[r2SCAN] Pb3S2Se (No. 164): calculated max. energy gap near EF = 0.639 eV, calculated E_LUMO − E_HOMO = 0.639 eV
[r2SCAN] Th6C (No. 12): width of the energy window where the principal components of Re ε differ in sign = 0.00 eV, metric chroma (C*) = 1, lightness L* = 89, CIELAB a* = -1, CIELAB b* = 0.00, minimum ħω_p over polarizations = 3.96 eV
[r2SCAN] TlZrSe2 (No. 194): mass density = 7.35 g/cc, cohesion energy = 4.36 eV atom⁻¹, DOS at the Fermi level = 0.25 per eV per atom
[PET-OMAD-S (machine-learned potential)] CdZn3S4 (No. 8): G_Hill = 28.08 GPa, Hill-averaged Young's modulus = 74.43 GPa, Poisson's ratio (Voigt–Reuss–Hill average) = 0.325, speed of sound (longitudinal, polycrystalline) = 4.954 km/s, transverse acoustic velocity vT in polycrystalline form = 2.522 km/s, Debye temperature ΘD from the average sound velocity = 307.3 K
[r2SCAN] RbC2O2 (No. 139): mass density = 2.64 g/cc, cohesion energy = 5.40 eV atom⁻¹
[r²SCAN+rVV10] CsLiS (No. 129): mean atomic volume = 25.4 A^3/atom
[r2SCAN] NiSn (P63/mmc): mean atomic volume = 17.0 A^3/atom [observed: volume = 18.18 Å³/atom (diffraction)]
[HSE06] SrH2 (No. 194): ΔHf = -0.55 eV atom⁻¹ [observed: SrH2 (α, PbCl2 type, Pnma): formation enthalpy = -177 kJ/mol (298 K)]
[r2SCAN] MnCoRh2 (Fm-3m) (remark: the magnetic order is undecided): magnetic moment per atom = 0.16 Bohr magnetons per atom
[GW (G0W0 from r²SCAN)] ZnGeP2S6 (No. 146): calculated band gap = 3.23 eV
[HSEsol] FeSi-type RuSi (P213): calculated band gap = 0.74 eV [observed: band gap = 0.31 eV (activated resistivity)]
[r2SCAN] D022-ScAl3, no spin: mass density = 2.97 g/cc, cohesion energy = 4.08 eV atom⁻¹, DOS at the Fermi level = 0.47 per eV per atom [observed: ScAl3 (Pm-3m): density = 3.032 g/cm³ (X-ray density)]